According to DFT-r2SCAN, tetragonal VAu₈ (I4/mmm) has a largest spin magnetic moment in an atom-centered sphere of 2.53 μB. At the DFT-r2SCAN level, orthorhombic Ti₈WSn₂ (Immm) shows a largest spin magnetic moment in an atom-centered sphere of 0.92 μB. According to r²SCAN+U, tetragonal Ba₂YFe₃O₈ (P4/mmm) has a largest spin magnetic moment in an atom-centered sphere of 3.85 μB. In the lab, it shows an ordered moment of 3.49 μB (for Fe, 295 K, neutron powder diffraction). At the r²SCAN+rVV10 level, tetragonal CeSbTe (P4/nmm) shows a largest spin magnetic moment in an atom-centered sphere of 0.93 μB. At the r²SCAN+U level, Ba2V3O9 (P21) shows a largest spin magnetic moment in an atom-centered sphere of 0.72 μB, an average spin splitting in the highest 1 eV of occupied states of 0.003 eV, a mean spin splitting ⟨ΔEs⟩ of the empty bands (lowest 1 eV) of 0.003 eV and an energy of the most stable non-altermagnetic spin configuration with respect to the most stable altermagnetic one of 0.0 meV per magnetic atom. According to DFT-r2SCAN, monoclinic Ca₂OsIO₆ (C2/m) has a largest spin magnetic moment in an atom-centered sphere of 0.35 μB. According to r²SCAN+rVV10, tetragonal C₈H₂₄FeGe₄N₂S₁₀ (I4̄) has a largest spin magnetic moment in an atom-centered sphere of 3.30 μB.